Compound & Symmetry & Case & Method & Remark & Computed band-gap energy [eV] & measured \\
\hline
layered lithium chromium oxide & R-3m & - & r²SCAN & - & 2.20 & - \\
BaPd(IO$_{3}$)$_{4}$ & P1 & single point on the r2SCAN geometry & PBE0 & - & 4.64 & band gap 1.97 eV (UV-vis diffuse reflectance) \\
lead iodide & P3m1 & nanosheet, N = 2 layers & HSE & - & 3.18 & PbI2 (R-3m): band gap 2.8 eV (film, 2 layers, scanning tunnelling spectroscopy) \\
InV3O9 & C2/c & - & r²SCAN & - & 3.06 & - \\
C$_{13}$H$_{14}$F$_{3}$NO$_{3}$ & P2$_{1}$ & - & HSE & - & 4.84 & - \\
Rb$_{2}$TlCrBr$_{6}$ & P2$_{1}$/c & - & HSE & - & 2.57 & - \\
Cs2KAlCl6 & Fm-3m, No. 225 & - & DD-RSH-CAM & - & 8.10 & - \\
Cs3TeO4F & P-43m & +1.5% biaxial strain in the (111) plane & rMS-RPBEl & - & 3.53 & - \\
Ba$_{3}$Al$_{2}$Te$_{6}$ & C2/c & - & HSE & - & 2.49 & - \\
Sc$_{2}$InAlC & P4/mmm & - & r²SCAN & - & 0.00 & - \\
CaLaN & P4/nmm & fixed BaLaN cell & SCAN & - & 0.00 & - \\
C$_{10}$H$_{20}$MgO$_{12}$ & P-1 & - & HSE & - & 4.25 & - \\
Sc$_{2}$AsTe & R-3m & - & optB88-vdW & - & 0.00 & - \\
C$_{17}$H$_{15}$BrN$_{2}$O$_{3}$ & P-1 & - & r2SCAN+rVV10 & - & 3.77 & - \\
LiNb(PO$_{4}$)$_{2}$ & C2/m & - & HSE & - & 4.40 & - \\
ZrMoS$_{4}$ & Pm & - & GFN1-xTB (tight binding) & doubtful: it relaxed to a cell whose proportions differ from the given one's by over 8% & 0.11 & - \\